Computed values

ordered ZnIn0.5Ga0.5 in #63
functional: r2SCAN
interband ε2 (0.5 eV): 142
interband ε2 (0.75 eV): 101
interband ε2 (1 eV): 62
interband ε2 (1.25 eV): 43
interband ε2 (1.5 eV): 43
interband ε2 (2 eV): 26

Y2Cu2Ga in Cmmm, (110) surface, 7.7 Å film
functional: PET-OMat-S (machine-learned potential)
surface energy: 1.18 J/m2

CuAu-type In0.5Ga0.5As, complex of a substitutional silicon impurity at the gallium site and a hydrogen interstitial (Si_Ga–H_i), modeled as an ordered alloy
functional: r2SCAN
remark: Si_Ga–H_i(+2) can rearrange into a lower defect
metastable transition level above valence band (+2/+1): 0.35 eV

ordered LaPt2Sn0.5Si1.5 in #115
functional: r2SCAN
resistivity times mean free path along worst axis: 33.6 ×10⁻¹⁶ Ω m²

hexagonal Tb(0001) on a hexagonal AlN(0001)B substrate, coincidence cell 2
functional: r2SCAN+rVV10
shortest distance across: 2.30 Å

ordered Cd0.5Zn0.5GeBi2 in #82
functional: MACE-MPA-0 (machine-learned potential)
lowest optical phonon at the zone centre (negative if imaginary): 13.96 cm⁻¹

Cu2Sb in P4/nmm
functional: PBEsol
net magnetic moment: 0.00 μB/atom

Mg3TaN3 in #63, (100) biaxial strain, ε = +2%
functional: r2SCAN
energy relative to the unstrained cell: 3.476 meV/atom
mean in-plane stress, positive in tension: 1.855 GPa

CuSi2 in #225
functional: r2SCAN
spin polarisation of the current, negative for the minority spin: 0.00 %
lowest plasma frequency of any direction: 8.85 eV
highest plasma frequency of any direction: 8.85 eV
resistivity times mean free path: 7.5 10⁻¹⁶ Ω m²
resistivity times mean free path, along the best axis: 7.5 10⁻¹⁶ Ω m²
resistivity times mean free path, along the worst axis: 7.5 10⁻¹⁶ Ω m²

antiperovskite Ba3SnO in #221
functional: r2SCAN+rVV10
volume: 32.1 Å³/atom
lab value: volume 32.34 Å³/atom (diffraction)

C22H12S4 in C2/c
functional: HSE06
calculated band gap: 2.07 eV

RuCoPbO6 in P312, at 6 GPa
functional: PBEsol
remark: doubtful
lowest optical phonon at the zone centre (negative if imaginary): 60.00 cm⁻¹

IrRh2 in P-3m1
functional: r2SCAN
density of states within about 0.2 eV of the Fermi level: 1.124 states/eV per atom
mean Fermi velocity: 5.585 10⁵ m/s
Drude plasma energy (mean over directions): 9.510 eV
Drude plasma energy (in the basal plane): 9.722 eV
Drude plasma energy (along c): 9.072 eV
resistivity times mean free path, ρλ (mean over directions): 3.863 10⁻¹⁶ Ω m²

SrRuO3 in Cm
functional: r2SCAN
remark: has imaginary modes
most imaginary phonon frequency: -40 cm-1

ordered Sc0.4Ga0.2Al0.4N in #160
functional: EV93
hole mass (harmonic mean over directions): 0.692 m_e

Co2FeGa in #225
functional: rVV10
formation energy: -0.19 eV/atom
lab value: formation enthalpy -103.2 kJ/mol (powder, 298 K, high-temperature direct synthesis calorimetry)

InGa2BPN3 in #8
functional: PET-OMAD-S (machine-learned potential)
formation energy: -0.22 eV/atom

Cr2MnSnN in #123
functional: r2SCAN
field gradient Vzz (Cr): -5.38 ×10²¹ V/m²
field gradient's asymmetry (Cr): 0.16
quadrupole coupling size (Cr): 19.5 MHz
highest NQR line (Cr): 9.79 MHz
field gradient Vzz (Mn): -8.13 ×10²¹ V/m²
field gradient's asymmetry (Mn): 0.21

Ti2Nb2Ge3 in #166
functional: rMS-RPBEl
remark: doubtful: it includes the strain energy of another functional's geometry
formation energy: -0.27 eV/atom

NbAs2 in #205
functional: revTPSS
density of states within about 0.4 eV of the Fermi level: 1.268 states/eV per atom

In2AlMoO6 in #146, absolute temperature 600 K
functional: r2SCAN+U
lattice thermal conductivity (a): 5.4 W/(m K)
lattice thermal conductivity (b): 5.4 W/(m K)
lattice thermal conductivity (c): 4.8 W/(m K)

TlCa2PuCl8 in #10
functional: r2SCAN+rVV10
sizes of spin moments (with spin-orbit coupling, Pu): 4.55 μB
net spin moment (with spin-orbit coupling): 4.86 μB per formula unit

Sc3CuGa2 in #164
functional: r2SCAN
elastic constant (C11): 168 GPa
elastic constant (C12): 60.6 GPa
elastic constant (C13): 41.6 GPa
elastic constant (C33): 181 GPa
elastic constant (C44): 38.0 GPa
elastic constant (C14): -23.3 GPa

CaZr(AsO4)2 in #119
functional: HSE06
electronic permittivity: 3.45
refractive index: 1.86
birefringence: 0.150
reflectance below the gap: 0.090
electronic polarisability: 15.9 Å³ per formula unit